Calculated properties

At the a learned potential, harmonic, on a structure that the potential relaxed and DFT didn't level, MgPd2Be (P4/mmm) (element: Pd) shows a lowest optical phonon at Γ (negative if imaginary) by a learned potential of 92 cm⁻¹, a highest phonon at Γ without the LO shift by a learned potential of 414 cm⁻¹, a lowest phonon among the waves that double the cell (negative if imaginary) by a learned potential of 64 cm⁻¹, a most imaginary phonon (negative, or 0 if there is none) by a learned potential of 0 cm⁻¹, a top of the phonon spectrum by a learned potential of 414 cm⁻¹ and a mean phonon frequency by a learned potential of 226 cm⁻¹.
According to PET-OMat, harmonic (on a structure that the potential relaxed and DFT didn't), TiFeH3 (No. 63) (element: H) has a lowest optical phonon at Γ (negative if imaginary) by a learned potential of 138 cm⁻¹, a highest phonon at Γ without the LO shift by a learned potential of 1680 cm⁻¹, a lowest phonon among the waves that double the cell (negative if imaginary) by a learned potential of 83 cm⁻¹, a most imaginary phonon (negative, or 0 if there is none) by a learned potential of 0 cm⁻¹, a top of the phonon spectrum by a learned potential of 1698 cm⁻¹ and a mean phonon frequency by a learned potential of 754 cm⁻¹.
At the a learned potential, harmonic, on a structure that the potential relaxed and DFT didn't level, BaSbO3 (No. 148) shows a lowest optical phonon at Γ (negative if imaginary) by a learned potential of 24 cm⁻¹, a highest phonon at Γ without the LO shift by a learned potential of 646 cm⁻¹, a lowest phonon among the waves that double the cell (negative if imaginary) by a learned potential of -94 cm⁻¹, a most imaginary phonon (negative, or 0 if there is none) by a learned potential of -94 cm⁻¹ and a top of the phonon spectrum by a learned potential of 664 cm⁻¹. Measurements on BaSbO3 (breathing-distorted cubic perovskite, Fm-3m) find a highest zone-centre phonon of 672 cm⁻¹ (powder, Raman scattering).
At the a learned potential, harmonic, on a structure that the potential relaxed and DFT didn't level, Cs4(N3)3Br (No. 204) shows a lowest optical phonon at Γ (negative if imaginary) by a learned potential of 35 cm⁻¹, a highest phonon at Γ without the LO shift by a learned potential of 2063 cm⁻¹, a lowest phonon among the waves that double the cell (negative if imaginary) by a learned potential of 32 cm⁻¹, a most imaginary phonon (negative, or 0 if there is none) by a learned potential of 0 cm⁻¹, a top of the phonon spectrum by a learned potential of 2095 cm⁻¹ and a mean phonon frequency by a learned potential of 407 cm⁻¹.
According to a learned potential, harmonic, on a structure that the potential relaxed and DFT didn't, LuIr2B2 (No. 70) has a lowest optical phonon at Γ (negative if imaginary) by a learned potential of 72 cm⁻¹, a highest phonon at Γ without the LO shift by a learned potential of 819 cm⁻¹, a lowest phonon among the waves that double the cell (negative if imaginary) by a learned potential of 39 cm⁻¹, a most imaginary phonon (negative, or 0 if there is none) by a learned potential of 0 cm⁻¹, a top of the phonon spectrum by a learned potential of 819 cm⁻¹ and a mean phonon frequency by a learned potential of 283 cm⁻¹.
According to PET-OMat, harmonic, on a structure that the potential relaxed and DFT didn't, CsCr3O8 (No. 164) has a lowest optical phonon at Γ (negative if imaginary) by a learned potential of -98 cm⁻¹, a highest phonon at Γ without the LO shift by a learned potential of 988 cm⁻¹, a lowest phonon among the waves that double the cell (negative if imaginary) by a learned potential of -98 cm⁻¹, a most imaginary phonon (negative, or 0 if there is none) by a learned potential of -98 cm⁻¹ and a top of the phonon spectrum by a learned potential of 1007 cm⁻¹.
According to PET-MAD, harmonic (on a structure that the potential relaxed and DFT didn't), NaTl4 (No. 12) (element: Na) has a lowest optical phonon at Γ (negative if imaginary) by a learned potential of 24 cm⁻¹, a highest phonon at Γ without the LO shift by a learned potential of 131 cm⁻¹, a lowest phonon among the waves that double the cell (negative if imaginary) by a learned potential of -6 cm⁻¹, a most imaginary phonon (negative, or 0 if there is none) by a learned potential of -6 cm⁻¹ and a top of the phonon spectrum by a learned potential of 158 cm⁻¹.
According to a learned potential, harmonic, on a structure that the potential relaxed and DFT didn't, GaBr (No. 164) has a lowest optical phonon at Γ (negative if imaginary) by a learned potential of 36 cm⁻¹, a highest phonon at Γ without the LO shift by a learned potential of 353 cm⁻¹, a lowest phonon among the waves that double the cell (negative if imaginary) by a learned potential of 16 cm⁻¹, a most imaginary phonon (negative, or 0 if there is none) by a learned potential of 0 cm⁻¹, a top of the phonon spectrum by a learned potential of 353 cm⁻¹ and a mean phonon frequency by a learned potential of 115 cm⁻¹.